Calculated properties

Pnma BeAl2O4(010) on F-43m SiC(110) by r2SCAN+rVV10 -> work of separation 2.27 J/m², shortest distance across 1.70 Å, interface dipole -1.29 eV
SrLa2Sc2O7 (space group I4/mmm) by r2SCAN shifted to the HSE06 gap -> refractive index at 589 nm (across c) 2.03, refractive index at 589 nm (along c) 2.07
Ca3Cr2Si3O12 (space group Ia-3d) by vdW-DF2 -> isotropic shear modulus 84.8 GPa, isotropic Young's modulus 212 GPa, isotropic Poisson's ratio 0.248, elastic constant C11 270 GPa, elastic constant C12 74.6 GPa, elastic constant C13 74.6 GPa [lab value: shear modulus 92 GPa (uvarovite, garnet, single crystal, 298 K), C11 304 GPa (uvarovite, garnet, single crystal, 298 K), C12 91 GPa (uvarovite, garnet, single crystal, 298 K)]
TlNiSbCl6 (space group P312) by r2SCAN+U+rVV10 shifted to the HSE06 gap -> refractive index at long wavelengths 2.00, electronic permittivity 3.99, refractive index at 589 nm 2.07, birefringence at long wavelengths 0.024, birefringence at 589 nm 0.022, Abbe number 17
Cs24PdTh12Se35 (space group Cm) by HSEsol -> calculated band gap 2.16 eV
Ru10SiGe (space group C2/m) by LDA -> density of states within about 0.4 eV of the Fermi level 1.057 states/eV per atom
RbIrO4 (space group C2/c) by r²SCAN -> mean Bader charge (Rb) 0.91 e, mean Bader charge (Ir) 2.37 e, mean Bader charge (O) -0.82 e
CaNiGe2Si (space group I4mm) by r²SCAN -> permittivity at 633 nm (ε1) 3.0, permittivity at 633 nm (ε2) 16
Sr3Zn8 (space group Immm) by r²SCAN -> mean Bader charge (Sr) 1.36 e, mean Bader charge (Zn) -0.51 e
MgScPdNi (space group F-43m) by SOGGA -> volume 15.5 Å³ per atom
cubic Cu3VS4 (110)/orthorhombic LaCrO3 (001) heterointerface by r2SCAN+rVV10 with HSE06 band edges -> valence offset (film less substrate) 0.71 eV, conduction offset (film less substrate) -1.70 eV
Cu2PdTe6 (space group P-31m) by r2SCAN+rVV10 -> plasma frequency 5.61 eV, rms Fermi velocity 7.75 ×10⁵ m/s, resistivity times mean free path 13.1 ×10⁻¹⁶ Ω m², lowest plasma frequency 5.39 eV, highest plasma frequency 6.02 eV, resistivity times mean free path along best axis 11.8 ×10⁻¹⁶ Ω m²
CaCrO4 (space group I41/amd) by PET-OMAD-S (machine-learned potential) -> bulk modulus 75 GPa [lab value: bulk modulus 103.7 GPa (powder, energy-dispersive X-ray diffraction in a diamond anvil cell)]
SrCu2S2 (space group P-3m1) by DD-RSH-CAM -> calculated smallest direct gap 2.766 eV
CaCdMnF6 (space group P42nm) by r2SCAN+U -> site moments (Mn) 4.27 μB
BaSrO2 (space group R-3m), O vacancy (VO) by r2SCAN with HSE06 band edges (remark: further charges may be stable) -> emission width at 300 K (hole capture at charge +1) 0.48 eV
W3ZrS7Te (space group P3m1) by r2SCAN+D3(BJ) -> calculated band gap 0.00 eV
Zr5Ru4In (space group P4/mmm) by r²SCAN -> field gradient Vzz (In) -4.69 ×10²¹ V/m², field gradient's asymmetry (In) 0.00, quadrupole coupling size (In) 87.6 MHz, highest NQR line (In) 14.6 MHz
Ti3AlC2 (space group P63/mmc) by revPBE -> bulk modulus 153 GPa [lab value: bulk modulus 165 GPa (295 K)]
C2H6Cu (space group P21/c) by rVV10 -> volume 8.0 Å³ per atom
tetragonal BiOCl by PBE -> lattice constant a 3.911 Å, lattice constant c 8.156 Å [lab value: a = 3.883, c = 7.347 Å (tetragonal)]
a-SiN0.562 (mass density 2.630 g cm⁻³) by r2SCAN with HSE06's shift (remark: a learned potential made the glass; this method failed a lab check: refractive index) -> refractive index at 633 nm 3.251
HfCoAs (space group Pnma), hole transport by HSE06 + spin-orbit coupling -> Seebeck coefficient at 300 K (doping 1e+18 per cm³) -39 μV/K, Seebeck coefficient at 300 K (doping 1e+19 per cm³) -36 μV/K, Seebeck coefficient at 300 K (doping 1e+20 per cm³) -3 μV/K, Seebeck coefficient at 300 K (doping 1e+21 per cm³) 64 μV/K
SrSnSe3 (space group Pnma), Mössbauer hyperfine parameters of 119Sn by r2SCAN+rVV10 -> isomer shift against CaSnO3 or SnO2 (Sn) 1.52 mm/s, quadrupole splitting (Sn) 0.39 mm/s, field gradient Vzz (Sn) -4.37 ×10²¹ V/m², field gradient's asymmetry (Sn) 0.64
KV2S3 (space group Cmcm) by r²SCAN -> formation energy -1.30 eV per atom
PbAl2SiO6 (space group C2/c) by r²SCAN -> formation energy -2.79 eV per atom
Ag2InGaTe4 (space group I-42m) by r2SCAN+rVV10 -> gap slope with pressure 53.5 meV/GPa, calculated gap slope with log volume -2.53 eV, calculated least direct gap slope with log volume -2.53 eV, hydrostatic bulk modulus 47.3 GPa
BiTiNbO6 (space group P-31c) by r2SCAN shifted to the HSE06 gap -> refractive index at 589 nm (across c) 2.51, refractive index at 589 nm (along c) 2.46
P-6m2 WC(10-10) on P-4m2 InGaSb2(001) [zincblende (100)] by r2SCAN+rVV10 (remark: this method failed a lab check: work of separation) -> work of separation 1.72 J/m²
BeMg3SeTeS2 (space group Cm), +1.6% uniaxial strain along [010] by PET-OMat-S+D3(BJ) (machine-learned potential) -> energy relative to the unstrained cell 1.024 meV/atom, uniaxial stress, positive in tension 0.875 GPa
MnCo2Al (space group Fm-3m) by r²SCAN -> lowest optical phonon at the zone centre (negative if imaginary) 246.5 cm⁻¹
IrPt3Ge4 (space group Pm) by r²SCAN -> states at the Fermi level 0.27 per eV per atom